* K2Cd2Si2O7 (space group P-31m, no. 162): r2SCAN theoretical Kane energy parameter of the lowest vertical band-to-band transition 0.15 eV
* tetragonal palladium monoxide: HSE06 theoretical energy gap 0.90 eV [measured: optical gap = 0.6 eV (298 K, diffuse reflectance)]
* silver(I) nitrite (space group Imm2, no. 44): r2SCAN+rVV10 magnetic moment 0.00 μ_B/atom
* sodium cobalt fluoride (NaCoF4) (space group Fdd2, no. 43): r2SCAN+U D_calc 3.58 g cm⁻³
* MnFe2Co4Ni5 (space group Pmmm), Cu substituting for Co (next to 4 Fe and 8 Ni), 25% Cu: PBEsol a-axis lattice constant 3.449 Å, lattice parameter b 3.535 Å, lattice parameter c 10.51 Å, mean dopant-site bond length (CN = 12) 2.491 Å, relative change in volume per atom 1.042 %
* carbon, nanosheet, biaxially strained in plane by +0.8%: PBEsol lowest optical-branch frequency at the BZ center (negative for an imaginary mode) 877.6 cm⁻¹
* D022 tantalum trialuminide: PBE volume 16.0 Å^3/atom [measured: volume = 15.75 Å³/atom (293 K, diffraction)]
* NbSeI3 (space group P2/c, no. 13): HSE06 theoretical direct gap Eg^dir 1.58 eV
* intermetallic SrCu (space group P63/mmc, no. 194): r2SCAN D_calc 4.02 g cm⁻³, signed distance to the hull of all other phases (positive above) -29 meV atom⁻¹, E_coh 2.92 eV/atom, electronic DOS g(EF) 0.51 per eV per atom
* gallium(III) antimonide, biaxial ε∥ = +2%, (001) plane: r2SCAN strain energy per atom 6.393 meV atom⁻¹, direction-averaged in-plane stress σip (positive for tension) 1.677 GPa
* Ti2NbAl5 (space group P4/mmm): PBEsol lowest optical-branch frequency at the BZ center (negative for an imaginary mode) 132.0 cm⁻¹, basal-plane resistivity due to electron-phonon scattering at 300 K 18.53 μΩ-cm, c-axis resistivity due to electron-phonon scattering at 300 K 31.05 μΩ-cm, mean free path of electrons at 300 K 9.159 nm
* iron sesquioxide (space group C2, no. 5), transition: Curie: PBE force theorem Weiss constant θ from force-theorem Jij -2393 K [measured: Fe2O3 (α, R-3c): Curie-Weiss temperature = -2940 K (from susceptibility well above the Néel temperature)]
* barium gallium niobium oxide (Ba2GaNbO6) (space group Fm-3m, no. 225): r2SCANh enthalpy of formation -2.96 eV/atom
* intermetallic ZrCu2Cd (space group Fm-3m, no. 225): r2SCAN minimum plasma energy over polarizations 4.33 eV, flat-surface absorptance averaged over the solar spectrum 48 %, −ε1/ε2 at 633 nm 0.04, R at 633 nm 43 %, daylight transmission through a film of thickness 10 nm 38 %
* Pt2ScTe4I (space group P3m1, no. 156): r2SCAN+rVV10, for the best-conducting or the mean polarisation (remark: above a zero of ε1 at 0.42 eV that is too damped to count) first plasmon energy Ep (best-conducting or mean polarisation) 17.61 eV
* intermetallic TiTaNi4 (space group P4/mmm, no. 123): r2SCAN D_calc 10.21 g cm⁻³, signed distance to the hull of all other phases (positive above) 56 meV atom⁻¹, E_coh 5.56 eV/atom, electronic DOS g(EF) 0.41 per eV per atom
* Ta4O7Cl5 (space group Cmmm, no. 65): r2SCAN enthalpy of formation -2.49 eV/atom
* V3AsCl3 (space group R-3m, no. 166): r2SCAN+rVV10 volume 19.4 Å^3/atom
* hcp Hf (space group P63/mmc): PET-OMAD-S (machine-learned potential) C44 41.09 GPa, Voigt-Reuss-Hill Poisson ratio ν_VRH 0.294, longitudinal wave velocity of the polycrystalline aggregate 3.372 km/s, polycrystalline transverse sound velocity 1.821 km/s, elastic Debye temperature θD 216.8 K [measured: C44 = 55.7 GPa (single crystal, 300 K), Poisson's ratio = 0.26 (293 K), longitudinal speed of sound = 3840 m/s (polycrystal), transverse speed of sound = 2000 m/s, or 2 km/s (hcp), Debye temperature = 254 K]
* LaAlGe (space group I41md), at 0.5 GPa: PBE theoretical energy gap 0.00 eV [measured: LaAlGe (I41md) at ambient pressure: band gap = 0 eV (a metal, no gap)]
* lithium barium oxide (Li2Ba2O3) (space group I213, no. 199): HSE06 theoretical energy gap 3.21 eV
* SrMn4As2Te2 (space group I4/mmm, no. 139): r2SCAN+rVV10 site magnetic moment (max.) 3.94 μ_B, net magnetization 0.00 T, E(lowest non-FM order) − E(FM) -437 meV per magnetic atom
* PbSi2C3 (space group Imm2, no. 44), +2.4% [010] uniaxial strain, lateral dimensions fixed: PBEsol+D3(BJ) (remark: doubtful) harmonic mean of the directional hole effective masses 0.866 m_0
* indium tin chloride (InSn2Cl5) (space group I4/mcm, no. 140): r2SCAN+rVV10 with independent particles and HSE06's gap, at long wavelengths IPA birefringence Δn(0) in the static limit 0.065, independent-particle refractive index in the long-wavelength limit 2.24